Crystal & Symmetry & Case & Method & Remark & Result & lab value \\
\hline
NiAgF₂ (112̄0) surface & R3̄m, no. 166 & 8.7-Å-thick slab & DFT (PBEsol) & - & max. atomic spin moment ms 1.647 Bohr magnetons & - \\
CsNdS2 & P63/mmc & -3% biaxial strain in the (0001) plane & DFT (PBEsol) & - & max. atomic spin moment ms 2.900 Bohr magnetons; strain energy Es 14.43 meV per atom; mean biaxial stress (tension positive) -2.623 GPa & - \\
Fe2OTeCl2 & Pmmn & at 1 GPa & r²SCAN+rVV10 & doubtful & max. atomic spin moment ms 3.545 Bohr magnetons & - \\
NaMnO2 & P2/c & +1.5% uniaxial strain along [001], other dimensions held & DFT (PBEsol) & - & max. atomic spin moment ms 3.442 Bohr magnetons; strain energy Es 0.796 meV per atom; tension-positive uniaxial stress 1.958 GPa & unstrained NaMnO2 (C2/m): ordered moment = 2.92 μB (for Mn, neutron powder diffraction) \\